DFT results

formula & symmetry & case & method & remark & result & experiment \\
\hline
P6422 TaSi2(10-11)/I41/a NbO2(101) stack & - & - & r2SCAN+rVV10 with HSE06 band edges & this method failed a lab check: a barrier's change between two metals on one substrate & electron barrier height 0.40 eV; hole barrier height 1.12 eV & - \\
B6Si & R-3m, rhombohedral & - & r²SCAN & - & cell volume per atom 9 A^3/atom & B6Si (Pm-3m): volume = 10.06 Å³/atom (diffraction) \\
Cd3AsI2Br & Pm, monoclinic & - & r2SCAN+rVV10 & - & hole effective mass along b 0.17 m_0; mh at 19° to [001] 2.4 m_0; mh at 19° to the (100) plane normal 2.6 m_0 & - \\
MgZrTa & Cmme & - & r²SCAN & - & free-carrier plasma energy without interband screening 4.17 eV; minimum unscreened ħω_p over polarizations 2.43 eV; ħω of the lowest plasmon 17.64 eV; Q_LSP (−ε′/ε″) at 633 nm 0.53; solar absorptivity of the opaque material 32 %; daylight transmission at 10 nm thickness 23 % & - \\
Ba3GeS5 & Pnma, orthorhombic & r2SCAN+rVV10 optimized structure & LAK & - & calculated minimum direct band gap 2.86 eV & band gap = 3.0 eV (orthorhombic, single crystal) \\
Ba2Mg3Pd2 & C2/m, monoclinic & - & r²SCAN & - & imaginary dielectric function ε2 (interband only) at 0.5 eV 57; imaginary dielectric function ε2 (interband only) at 0.75 eV 51; imaginary dielectric function ε2 (interband only) at 1 eV 37; imaginary dielectric function ε2 (interband only) at 1.25 eV 26; imaginary dielectric function ε2 (interband only) at 1.5 eV 19; imaginary dielectric function ε2 (interband only) at 2 eV 10 & - \\
Zr3CoZn & Cmcm & - & r²SCAN & - & largest atom-resolved magnetic moment 1.18 Bohr magnetons; μ0M 0.15 T; magnitude of the spin polarisation P at the Fermi energy 26 %; min(E_non-FM) − EFM 34 meV per magnetic atom & - \\
BaRhOF4 & Pbcm & - & r²SCAN & - & transport spin polarization Pt -100 % & - \\
Ag2Al2SeS3 & C2, monoclinic & - & r²SCAN & - & Froehlich coupling parameter of the electron polaron 0.508; Eb (electron polaron) 20 meV; polaron mass for electrons 0.25 m_0; average energy of the polar longitudinal-optic modes 40 meV & - \\
AgCuGa2Se4 & I-4, tetragonal & Cu_Ga, defect at 2d (0, 0.5, 0.75), synthesis conditions under which it forms most readily & r2SCAN with HSE06 band edges & further charges may be stable & formation energy with the Fermi level at midgap 0.38 eV & - \\
CaWBO5 & C2/c, monoclinic & - & r2SCAN+U & - & average Bader charge of Ca 1.62 e; average Bader charge of W 2.92 e; average Bader charge of B 2.43 e; average Bader charge of O -1.39 e & - \\
LaNiPdAl & R3m, rhombohedral & - & r²SCAN & - & volume-normalized absorption cross section of a small nanosphere in water (400–700 nm) 21 μm²/μm³; volume-normalized absorption cross section of a small nanosphere in water (700–1350 nm) 6.0 μm²/μm³ & - \\
LaSiBO5 & P31, trigonal & - & r²SCAN & - & ωLO,max 1144 cm-1 & - \\
CuZnAl4 & I41/amd & - & BEEF-vdW & - & near-Fermi-level density of states (DOS, window half-width ≈ 0.4 eV) 0.290 states/eV per atom & - \\
La2Cu & R-3m, rhombohedral & - & GGA-PBEsol & - & wavenumber of the lowest-lying optical phonon at the Brillouin zone centre (negative if imaginary) 49.95 cm-1 & - \\
La6Pt2AuN & P21/c, monoclinic & - & r²SCAN & - & DOS(EF) 0.82 per eV per atom & - \\
CdHg2Zn2Se5 & R3m, rhombohedral & - & HSE & - & a-axis length 4.222 Å; c lattice constant 52.05 Å; crystal density 6.442 g/cm³; average nearest-neighbor distance ⟨dNN⟩ 2.560 Å; shortest interatomic distance 2.461 Å & - \\
ScBiSb2Se2Te4 & Pm & +1% biaxial strain in the (010) plane & rev-vdW-DF2 & - & calculated VBM–CBM gap 0.6 eV & - \\
TiV3(PO4)6 & R3, rhombohedral & - & r2SCAN+U shifted to the HSE06 gap & - & refractive index extrapolated to infinite wavelength 2.05; ε∞ 4.22; index of refraction at 589 nm 2.50; optical anisotropy Δn in the long-wavelength limit 0.013; optical birefringence at 589 nm 0.092; energy at which direct absorption first reaches 1 per micrometre 2.08 eV & - \\
Ca2Rh5Ga2Sb & P4/mbm, tetragonal & - & r²SCAN & - & Drude plasma energy ħΩ_p 3.46 eV; root mean square (RMS) electron velocity on the Fermi surface 4.60 ×10⁵ m/s; resistivity–mean free path product (ρλ) 20.2 ×10⁻¹⁶ Ω m²; minimum unscreened plasma frequency 2.38 eV; largest principal plasma frequency 4.95 eV; best-axis ρλ 10.1 ×10⁻¹⁶ Ω m² & - \\
P-4m2 InGaSb2(112) [zincblende (110)] covered by Imma BaPbO3(121) & - & - & r2SCAN+rVV10 & - & work of separation per unit area 1.93 J m⁻²; shortest interatomic distance across the interface 1.83 Å & - \\
Cu2Co(AsO4)2 & P-1, triclinic & - & r2SCAN+U & - & elastic shear modulus 37.1 GPa; Young's modulus E 94.4 GPa; Poisson's coefficient ν 0.27; crystal density 4.98 g/cm³; bulk modulus 52.4 GPa; AU 3.8 & - \\
SrNi3Zn9 & C2/m, monoclinic & - & r²SCAN & - & imaginary dielectric function ε2 (interband only) at 3 eV 13; imaginary dielectric function ε2 (interband only) at 5 eV 5.9 & - \\
Sc4HfTiCo6 & I4/mmm, tetragonal & - & SevenNet-0 (machine-learned potential) & - & formation energy -0.4 eV atom⁻¹ & - \\
Sc2RuNi & P4/mmm, tetragonal & - & r²SCAN & - & near-Fermi-level density of states (DOS, window half-width ≈ 0.4 eV) 0.404 states/eV per atom & - \\
Y2MgSiO6 & P21/c, monoclinic & - & r2SCAN+U & - & crystal density 4.39 g/cm³ & - \\
CuRhF6 & P-31c, trigonal & - & HSE & - & calculated VBM–CBM gap 1.1 eV & - \\
weberite (Na2MgAlF7) & - & conduction electrons & r2SCAN + spin-orbit coupling & - & absolute Seebeck coefficient S(T = 600 K) at doping level N = 1e+18 cm⁻³ -512 uV/K; absolute Seebeck coefficient S(T = 600 K) at doping level N = 1e+19 cm⁻³ -316 uV/K; absolute Seebeck coefficient S(T = 600 K) at doping level N = 1e+20 cm⁻³ -138 uV/K & - \\
Cs2PdCdBr6 & I4/mmm, tetragonal & - & DD-r2SCANH & - & calculated minimum vertical band gap 2.454 eV; optical transition energy (median) 7.690 eV & - \\
TbSCl & P4/nmm, tetragonal & - & WC & - & magnetic moment 2.0 μ_B/atom & - \\
ScTa3Mn8 & Cm & - & r²SCAN & - & total spin mag. moment incl. SO coupling 5.38 μB per formula unit & - \\
P63/mmc Mg(10-11) on I4/mmm Gd2BiO2(101), fit 4 & - & - & r2SCAN+rVV10 & - & work of separation per unit area 1.21 J m⁻²; shortest interatomic distance across the interface 2.02 Å; contact potential difference V_CPD 0.165 eV & - \\